Within HSE06, rhombohedral CGaHf2 in R3m is found to have a calculated bandgap energy of 0.00 eV. Within SCAN, monoclinic ordered GaTa0.25Nb0.75O4 in C2 is found to have a calculated bandgap energy of 3.68 eV. Within PBE0, cubic Ge2Na2O3 in I213 is found to have a calculated bandgap energy of 2.48 eV. monoclinic Li3Nd2PmSe6 in C2/m was studied in r²SCAN (remark: 4f levels left out), where its calculated bandgap energy equals 1.74 eV. rhombohedral BLa2Pd6Si in R-3m was studied in r²SCAN, where its calculated bandgap energy equals 0.00 eV. Within PBEsol, TiPdSi in Pnma is found to have a calculated bandgap energy of 0.00 eV. tetragonal LaO4Pa in P4/mmm was studied in HSE06, where its calculated bandgap energy equals 3.89 eV. Within WC, tetragonal CuMoRh4 in I422 is found to have a calculated bandgap energy of 0.00 eV. Within r²SCAN, monoclinic Ge2S2SeSn in Cm (remark: doubtful: it relaxed to a cell whose proportions differ from the given one's by over 8%) is found to have a calculated bandgap energy of 0.28 eV. Measurements on HfO3Sr (cubic perovskite, Pm-3m) find a band gap of 6.1 eV. Within r²SCAN, tetragonal HfO3Sr in I4/mcm is found to have a calculated bandgap energy of 4.65 eV. Within HSE06, rhombohedral Br6K4Sr in R-3c is found to have a calculated bandgap energy of 5.47 eV. alpha-Mg2O7V2 (-3% strain applied along the [010] axis) was studied in N12, where its calculated bandgap energy equals 3.06 eV. Experiment gives Mg0.2Zn0.8O (wurtzite, P63mc) a band gap of 3.58 eV (film, 300 K, UV-Vis transmittance and reflectance). tetragonal ordered Mg0.2Zn0.8O in I-4m2 was studied in PBE0-1/3+SOC, where its calculated bandgap energy equals 4.34 eV. tetragonal ordered Sn0.25Ge0.75Se2 in P-4 was studied in GLLB-SC, where its calculated bandgap energy equals 2.51 eV. rhombohedral ordered Hf0.375Zr0.625N in R-3m was studied in r²SCAN, where its calculated bandgap energy equals 0.00 eV. Experimentally, InNi2U (Fm-3m) has a band gap of 0 eV (MnCu2Al type, a metal, no gap). Within r²SCAN, Heusler InNi2U is found to have a calculated bandgap energy of 0.00 eV. Within HSE06, monoclinic MgMnO8W2 in P2 (++− spin pattern) is found to have a calculated bandgap energy of 2.74 eV. monoclinic F12FeGe2Mn3 in C2 was studied in SCAN+rVV10, where its calculated bandgap energy equals 1.31 eV. Within HSEsol, MnGa in P213 is found to have a calculated bandgap energy of 0.00 eV. CH4N5Cl in Cc was studied in HSE06, where its calculated bandgap energy equals 4.99 eV. monoclinic Br6CeLi3 in C2 was studied in HSE06, where its calculated bandgap energy equals 4.80 eV. LaYBi in Fmmm was studied in HISS, where its calculated bandgap energy equals 0.00 eV. Within r²SCAN, LaPdZnGa2 in I-4m2 is found to have a calculated bandgap energy of 0.00 eV. orthorhombic MoO6Y2 in Aea2 (at the lattice parameters of Bi2MoO6) was studied in r2SCANh, where its calculated bandgap energy equals 3.86 eV. monoclinic CaHNaO4Si in P21 was studied in HSE06, where its calculated bandgap energy equals 6.29 eV. In experiments on BiS2Tl (R-3m), the band gap is 0.4 eV. Within HSE06, rhombohedral BiS2Tl in R-3m is found to have a calculated bandgap energy of 0.93 eV. tetragonal Se7Sr3V2 in I4/mmm was studied in PBEsol+SOC, where its calculated bandgap energy equals 0.00 eV. Within HSE06, Li4MnPd5 in P4/mmm (remark: not the ground state) is found to have a calculated bandgap energy of 0.00 eV. Within r²SCAN, hexagonal Bi3Sb3Sc10 in P-62m is found to have a calculated bandgap energy of 0.00 eV. monoclinic Mn3NaO12V4 in C2/m was studied in HSE06, where its calculated bandgap energy equals 0.00 eV. monoclinic N6ScY5 in C2/m was studied in HSE06, where its calculated bandgap energy equals 1.05 eV. Within mTASK, BeZn3Se2STe in Cm is found to have a calculated bandgap energy of 3.03 eV.